Simulation summary

formula & space group & case & functional & remark & computed energy gap [eV] & measured \\
\hline
SrBe(CN2)2 & Pnma & - & DD-r2SCANH with spin-orbit coupling & - & 6.31 & - \\
MgHgO₂ (001) & C2/c, #15 & 10.7 Å thick film & DFT (PBEsol) & - & 2.23 & - \\
SrMgSi₂O₆ & C2/c, #15 & - & HSE06 hybrid DFT & - & 6.22 & - \\
RbInGa₂F₈ & Pmmn, #59 & - & HSE06 hybrid DFT & - & 4.31 & - \\
C₃H₆Cl₄CuN₂O & P2₁/c, #14 & - & HSE06 hybrid DFT & - & 3.11 & - \\
Y₄SnSbS₂ & P2/m, #10 & biaxial ε∥ = -2.4%, (010) plane & DFT (PBEsol) & - & 0.00 & - \\
hydrophilite (CaCl₂) & - & - & PBE0 & - & 7.62 & band gap 10.5 eV (single crystal, XPS and quantum yield) \\
Ag₁₆Al₉B₇S₃₂ & I-4, #82 & nonmagnetic calculation & B3LYP & - & 3.34 & - \\
LiCuGeSe3 & P1 & 2 + 2 superlattice & r2SCAN meta-GGA & - & 0.34 & - \\
Mg3Hg4Se2Te5 & R3m & - & EV93 & - & 0.28 & - \\
Hg2PdF8 & C2/m & - & HSE06 hybrid DFT & - & 3.26 & - \\
Ba₅Ni & Cm, #8 & - & r2SCAN meta-GGA & - & 0.00 & - \\
LuVPO & Pmma & +1% biaxial strain in the (100) plane & HSEsol & - & 1.02 & - \\
Co2HfSi2 & I4/mmm & +1.5% biaxial strain in the (100) plane & DFT (PBEsol) & - & 0.00 & - \\
MgMn3CrO8 & Cm & - & HSE06 hybrid DFT & - & 2.33 & - \\
Sc₄PSe₃ & I4/mmm, #139 & using the Sc₄AsSe₃ cell parameters & r2SCAN meta-GGA & - & 0.00 & - \\
Na₄CoPd₃O₈ & C2/m, #12 & - & r2SCAN+U & - & 0.50 & - \\
Mn₃Co₅ & Pmm2, #25 & biaxial ε∥ = +4.5%, (001) plane & DFT (PBEsol) & doubtful & 0.00 & - \\
C₄Cl₃CoO₄Ge & R3, #146 & under an applied pressure of 0.5 GPa & rVV10 & - & 2.50 & - \\
Ti₂TaSb & P4/mmm, #123 & using the Ti₂TaBi cell parameters & TM & - & 0.00 & - \\
SrSi₇P₁₀ & P1, #1 & - & HSE06 hybrid DFT & - & 1.36 & - \\
LiMn₃(HPO₄)₂(PO₄) & C2/c, #15 & - & r2SCAN+U & - & 4.14 & - \\
BaSrNBr & R3m, #160 & - & DSH & - & 3.33 & - \\
NiMn₁₀N₈ & C2/m, #12 & - & HSE06 hybrid DFT & - & 0.00 & - \\
Gd₂Ti₁.₇₅Sn₀.₂₅O₇ & Fd-3m, #227 & random alloy & HSE06 hybrid DFT & - & 4.59 & - \\
BiPO₄ & Pmn2₁, #31 & - & HSE06 hybrid DFT & - & 4.76 & BiPO4 (P21/c): band gap 3.92 eV (powder, diffuse reflectance) \\
V₃Zn & Pm-3m, #221 & FM ordering & DFT-LDA & - & 0.00 & - \\
Ca₂LaNbO₆ & P2₁/c, #14 & +1% [001] uniaxial strain, lateral dimensions fixed & HSE06 hybrid DFT & - & 4.81 & - \\
VSn2Se6 & C2/m & - & HSE06+D3(BJ) & doubtful: the cells may differ in a second way, such as a distortion that only some of them made, so their differences needn't come from the stated change & 0.00 & - \\
SiH₃F & P2₁/c, #14 & - & r2SCAN+rVV10 & - & 6.30 & - \\
Mg₃Nb₂O₈ & Cmce, #64 & - & HSE06 hybrid DFT & - & 6.11 & - \\
KSc2Hf4B10O2 & P-6m2 & - & r2SCAN meta-GGA & - & 0.00 & - \\